DFT results

Q: What does PBEsol give for CaZn2P2 (P-3m1) (-2% uniaxial strain parallel to [0001])?
A: The volume is 18.3 Å³/atom.
When unstrained CaZn2P2 (P-3m1) is measured, the volume is 19.31 Å³/atom (diffraction).